First-principles data

Formula  Symmetry  System  Method  Result  experiment
hexagonal VBeSi  P6_3/mmc  -  DFT (r2SCAN)  ρ_calc 4.31 g cm⁻³; cohesion energy 4.62 eV per atom; total DOS at the Fermi energy 0.53 per eV per atom  -
CaNi2Al2  I4/mmm  -  DFT-PBEsol  ρ_calc 4.32 g cm⁻³; total DOS at the Fermi energy 0.56 per eV per atom  -
trigonal AgScTe2  P3m1  -  r²SCAN+rVV10  ρ_calc 5.89 g cm⁻³; cohesion energy 3.98 eV per atom  -
tetragonal BaAg2O4  I4_1/a  -  DFT (r2SCAN)  ρ_calc 6.55 g cm⁻³; energy relative to the most stable decomposition products -90 meV per atom; cohesion energy 3.81 eV per atom  -
orthorhombic strontium diiodide  Pbcn  -  r²SCAN+rVV10  ρ_calc 4.09 g cm⁻³; cohesion energy 3.53 eV per atom  SrI2 (Pbca): density = 4.437 g/cm³, cohesive energy = 225.5 kcal/mol
hexagonal NaMn3Ru3P4  P-6m2  -  DFT-PBE  ρ_calc 6.89 g cm⁻³; energy relative to the most stable decomposition products 43 meV per atom; cohesion energy 4.79 eV per atom; total DOS at the Fermi energy 0.47 per eV per atom  -
BaSrMn2As4  Pmn21  -  DFT (r2SCAN)  ρ_calc 5.36 g cm⁻³; energy relative to the most stable decomposition products 15 meV per atom; cohesion energy 3.67 eV per atom; total DOS at the Fermi energy 0.05 per eV per atom  -
Heusler PrAg2In  -  -  DFT (r2SCAN)  ρ_calc 8.66 g cm⁻³; energy relative to the most stable decomposition products -17 meV per atom; total DOS at the Fermi energy 0.33 per eV per atom  -
orthorhombic CsPuO4  Pmmm  -  DFT (r2SCAN)  ρ_calc 6.15 g cm⁻³; energy relative to the most stable decomposition products 42 meV per atom; cohesion energy 4.90 eV per atom; total DOS at the Fermi energy 0.19 per eV per atom  -
CH3NH3SnI3  R3m  -  DFT (r2SCAN)  ρ_calc 3.46 g cm⁻³; energy relative to the most stable decomposition products 39 meV per atom; cohesion energy 3.18 eV per atom  -
monoclinic Bi2Sc2Hf3S12  C2/m  -  r²SCAN+rVV10  ρ_calc 5.22 g cm⁻³; energy relative to the most stable decomposition products 45 meV per atom; cohesion energy 5.22 eV per atom  -
monoclinic Rb2Be4SiAs2  P2/m  -  r²SCAN+rVV10  ρ_calc 2.84 g cm⁻³; energy relative to the most stable decomposition products 169 meV per atom; cohesion energy 3.33 eV per atom  -
triclinic Ag3Ti2F14  P-1  -  r²SCAN+U  ρ_calc 3.29 g cm⁻³; energy relative to the most stable decomposition products 33 meV per atom  -
orthorhombic TbLuS3  Cmcm  -  DFT (r2SCAN)  ρ_calc 6.46 g cm⁻³; energy relative to the most stable decomposition products 2 meV per atom  -
tetragonal KMgAs  P4/nmm  -  DFT-PBEsol  ρ_calc 2.899 g cm⁻³; average nearest-neighbor distance ⟨d_NN⟩ 2.956 Å; lattice parameter a 4.528 Å; lattice parameter c 7.728 Å; ⟨d_NN⟩ (K site, 13-fold coordination) 3.622 Å  a = 4.546, c = 7.716 Å
Ca3LaSbTe3  P4/mmm  -  DFT (r2SCAN)  ρ_calc 4.74 g cm⁻³; energy relative to the most stable decomposition products 57 meV per atom; cohesion energy 4.21 eV per atom  -
GdIr5  F-43m  -  DFT (r2SCAN)  ρ_calc 18.40 g cm⁻³; cohesion energy 6.62 eV per atom  -
triclinic Co2SbOF5  P-1  -  r²SCAN+U  ρ_calc 5.10 g cm⁻³; energy relative to the most stable decomposition products 35 meV per atom  -
hexagonal ScRu3Si2  P6/mmm  -  r²SCAN+rVV10  ρ_calc 7.32 g cm⁻³; cohesion energy 6.21 eV per atom; total DOS at the Fermi energy 0.63 per eV per atom  -
orthorhombic YZrPd2  Pmmn  -  DFT (r2SCAN)  ρ_calc 7.90 g cm⁻³; energy relative to the most stable decomposition products 28 meV per atom; cohesion energy 5.27 eV per atom; total DOS at the Fermi energy 0.65 per eV per atom  -
cubic disodium telluride  Fm-3m  -  r²SCAN+rVV10  ρ_calc 3.04 g cm⁻³; energy relative to the most stable decomposition products -202 meV per atom; cohesion energy 2.69 eV per atom  density = 2.93 g/cm³ (fluorite, X-ray), cohesive energy = 2.52 eV per atom (heats of formation)
half-Heusler NbRuSb  F-43m  -  DFT (r2SCAN)  ρ_calc 8.96 g cm⁻³; energy relative to the most stable decomposition products -218 meV per atom; cohesion energy 5.62 eV per atom  -
tetragonal CuAlSiTe4  I-4  -  r²SCAN+rVV10  ρ_calc 5.24 g cm⁻³; cohesion energy 3.51 eV per atom  CuAlSiTe4 (tetragonal): density = 4.86 g/cm³ (calculated from X-ray cell)
AgMn2InTe4  I-42m  -  r²SCAN+rVV10  ρ_calc 5.46 g cm⁻³; energy relative to the most stable decomposition products 8 meV per atom; cohesion energy 3.28 eV per atom  -
Ba2AuN  P63/mmc  -  r²SCAN+rVV10  ρ_calc 7.31 g cm⁻³; cohesion energy 3.96 eV per atom  -
cubic Nb3P4S3  Im-3m  -  DFT (r2SCAN)  ρ_calc 5.02 g cm⁻³; energy relative to the most stable decomposition products 204 meV per atom; cohesion energy 4.87 eV per atom; total DOS at the Fermi energy 0.86 per eV per atom  -
tetragonal AlCH  P4/nmm  -  r²SCAN+rVV10  ρ_calc 2.05 g cm⁻³; energy relative to the most stable decomposition products 143 meV per atom; cohesion energy 4.70 eV per atom  -
trigonal CaMg2SbAs  P3m1  1/1 superlattice  DFT-PBEsol  ρ_calc 3.736 g cm⁻³; average nearest-neighbor distance ⟨d_NN⟩ 2.801 Å; lattice parameter a 4.492 Å; lattice parameter c 7.260 Å; average bond length from Sb to its 7 closest atoms 2.974 Å; average bond length from As to its 7 closest atoms 2.878 Å  -
ZnB2O4  Pc  -  DFT (r2SCAN)  ρ_calc 4.28 g cm⁻³; cohesion energy 5.91 eV per atom  ZnB2O4 (phase not stated): density = 4.2 g/cm³ (single crystal)
Cr2AlC MAX phase  P63/mmc  -  r²SCAN+rVV10  ρ_calc 5.31 g cm⁻³; energy relative to the most stable decomposition products -16 meV per atom; cohesion energy 4.88 eV per atom; total DOS at the Fermi energy 0.44 per eV per atom  density = 5.24 g/cm³ (theoretical (X-ray) density)
KNa2Bi  Fm-3m  -  r²SCAN+rVV10  ρ_calc 4.10 g cm⁻³; energy relative to the most stable decomposition products -19 meV per atom; cohesion energy 1.96 eV per atom  -
monoclinic PdTeBr8  C2/m  -  r²SCAN+rVV10  ρ_calc 4.65 g cm⁻³; energy relative to the most stable decomposition products 37 meV per atom; cohesion energy 2.18 eV per atom  -